Calculated properties

compound	space group	case	functional	remark	highest optical phonon frequency at Γ [cm⁻¹]	measured
WC-type molybdenum phosphide	-	-	PET-OMAD-S (machine-learned potential)	without LO-TO splitting	401	highest zone-centre phonon 409 cm⁻¹ (single crystal, Raman at room temperature)
In2BP3	I-4m2, No. 119	-	PBEsol	without LO-TO splitting	603	-
antifluorite Be2B	Fm-3m	-	PBE	without LO-TO splitting	690	-
ordered Ge0.5Si0.5O2	Cmmm, No. 65	+2% [100] uniaxial strain, lateral dimensions fixed	PBEsol	without LO-TO splitting	852	-
LuIn3	Pm-3m	-	PET-OMAD-S (machine-learned potential)	without LO-TO splitting	136	-
TiTaO4	I-4m2, No. 119	-	MACE-MPA-0 (machine-learned potential)	without LO-TO splitting	484	-
WNbSi4	P4/mmm, No. 123	-	PET-OMAD-S (machine-learned potential)	without LO-TO splitting	396	-
B2 cobalt aluminide	Pm-3m, No. 221	+0.75% uniaxial deformation along [110]	PBEsol	without LO-TO splitting	343	-
Ba3Sc2O5S	P4/mmm	-	r²SCAN	without LO-TO splitting	715	-
ordered GaP0.5Sb0.5	P-4m2, No. 115	-	PBEsol	without LO-TO splitting	320	-
hexagonal close-packed rhenium	-	(0001)-plane biaxial strain: +2.4%	PBE	without LO-TO splitting	106	-
KZnVO4	I-4, No. 82	-	r²SCAN	without LO-TO splitting	900	-